| compound | space group | case | functional | remark | result | expt. |
|---|---|---|---|---|---|---|
| tetragonal Y₂PdAg | P4/mmm | - | DFT (LDA) | - | lowest ω_opt(Γ) (< 0 if imaginary) 86.61 1/cm | - |
| hexagonal zinc telluride | P6₄22 | +2.4% biaxial strain in the (11-20) plane, other dimensions held | SevenNet-0+D3(BJ) (machine-learned potential) | - | lowest ω_opt(Γ) (< 0 if imaginary) 37.38 1/cm | - |
| orthorhombic Nb₅Pt | Cmmm | - | DFT-PBEsol | - | lowest ω_opt(Γ) (< 0 if imaginary) 95.53 1/cm | - |
| tetragonal ZrWCoSi₂ | I4̄m2 | +3% biaxial strain in the (110) plane | DFT-HSE06 | - | lowest ω_opt(Γ) (< 0 if imaginary) 99.75 1/cm | - |
| Pb3SnSTe3 | R3m | - | DFT-PBEsol | - | lowest ω_opt(Γ) (< 0 if imaginary) 35.20 1/cm | - |
| Pd2AuZn3 | P4/mmm | - | DFT-HSE06 | - | lowest ω_opt(Γ) (< 0 if imaginary) 59.45 1/cm | - |
| cubic CaMgAl₂ | Fm3̄m | - | SevenNet-l3i5 (machine-learned potential) | - | lowest ω_opt(Γ) (< 0 if imaginary) 189.7 1/cm | - |
| trigonal ScLiSe₂ | P3̄m1 | - | DFT-PBEsol | - | lowest ω_opt(Γ) (< 0 if imaginary) 130.1 1/cm; direction-averaged optical dielectric constant 9.027; average κ_L at 300 K 4.492 W m-1 K-1; lattice thermal conductivity perpendicular to the c axis at 300 K 5.631 W m-1 K-1; lattice thermal conductivity in the c direction at 300 K 2.213 W m-1 K-1; direction-averaged lattice contribution to the thermal conductivity at 300 K with every element isotopically pure 4.587 W m-1 K-1 | - |
| xenotime-type lutetium phosphate | - | - | DFT-PBEsol | - | lowest ω_opt(Γ) (< 0 if imaginary) 114.5 1/cm; average κ_L at 300 K 13.77 W m-1 K-1; lattice thermal conductivity perpendicular to the c axis at 300 K 12.50 W m-1 K-1; lattice thermal conductivity in the c direction at 300 K 16.30 W m-1 K-1; direction-averaged lattice contribution to the thermal conductivity at 300 K with every element isotopically pure 13.79 W m-1 K-1 | thermal conductivity 11.97 W/(m K) (polycrystal, 98% dense, 293 K, from thermal diffusivity and specific heat) |
| tetragonal cesium uranate | I4/mmm | - | DFT-PBEsol | - | lowest ω_opt(Γ) (< 0 if imaginary) 64.52 1/cm; direction-averaged optical dielectric constant 4.144; mean long-wavelength refractive index 2.036; birefringence (n_e − n_o) -0.225 | - |
| monoclinic Na₂CaSnSTe₃ | Cm | +3% biaxial strain in the (100) plane, other dimensions held | DFT-r2SCAN | - | lowest ω_opt(Γ) (< 0 if imaginary) 37.41 1/cm; direction-averaged optical dielectric constant 4.399; mean long-wavelength refractive index 2.097 | - |
| monoclinic SnSi₄Ge₂C | Cm | -4.5% biaxial strain in the (001) plane | DFT-r2SCAN | doubtful | lowest ω_opt(Γ) (< 0 if imaginary) 59.60 1/cm | - |
| scheelite-type lead molybdate | - | - | DFT-PBEsol | - | lowest ω_opt(Γ) (< 0 if imaginary) 62.73 1/cm; average κ_L at 300 K 1.346 W m-1 K-1; lattice thermal conductivity perpendicular to the c axis at 300 K 1.410 W m-1 K-1; direction-averaged lattice contribution to the thermal conductivity at 300 K with every element isotopically pure 1.349 W m-1 K-1 | thermal conductivity 1.5 W/(m K) (295 K, quoted from Pinnow et al.), thermal conductivity 1.5 W/(m K) (same along a and c) |
| K5AgO2S | P4/mmm | on the lattice of K5AuO2S | DFT-HSE06 | - | lowest ω_opt(Γ) (< 0 if imaginary) 51.81 1/cm | - |
| tungsten disulfide | - | nanosheet, -0.5% biaxial strain in its plane | GFN1-xTB (tight binding) | - | lowest ω_opt(Γ) (< 0 if imaginary) 310.1 1/cm | - |
| rhombohedral LiScTi₂O₆ | R3 | - | SevenNet-l3i5 (machine-learned potential) | - | lowest ω_opt(Γ) (< 0 if imaginary) 202.2 1/cm | - |
| SnAs2O6F2 | P-3m1 | - | HSE06+D3 | - | lowest ω_opt(Γ) (< 0 if imaginary) -121.1 1/cm | - |
| trigonal CaScCu₂Pb₂ | P3̄m1 | +1.5% biaxial strain in the (0001) plane, other dimensions held | DFT-PBEsol | - | lowest ω_opt(Γ) (< 0 if imaginary) 59.67 1/cm | - |
| CsAuMgTe2 | Cmme | -1.5% biaxial strain in the (010) plane | DFT-PBEsol | - | lowest ω_opt(Γ) (< 0 if imaginary) -26.21 1/cm | - |
| cubic NiAu₃Al₈ | Pm3̄m | - | DFT-PBEsol | - | lowest ω_opt(Γ) (< 0 if imaginary) 93.82 1/cm | - |
| hexagonal TiCuIn | P6₃mc | on the lattice of HfCuIn | DFT-PBEsol | - | lowest ω_opt(Γ) (< 0 if imaginary) 80.55 1/cm | - |
| Nb2WB6 | R-3m | on the lattice of Mo2WB6 | HISS | - | lowest ω_opt(Γ) (< 0 if imaginary) 111.4 1/cm | - |
| rhombohedral HfTeCl₂ | R3m | - | PBEsol+D3(BJ)+SOC | - | lowest ω_opt(Γ) (< 0 if imaginary) 110.3 1/cm | - |
| monoclinic GeSi₃ | P2/m | -1.5% biaxial strain in the (010) plane | Tersoff (force field) | - | lowest ω_opt(Γ) (< 0 if imaginary) 132.0 1/cm | - |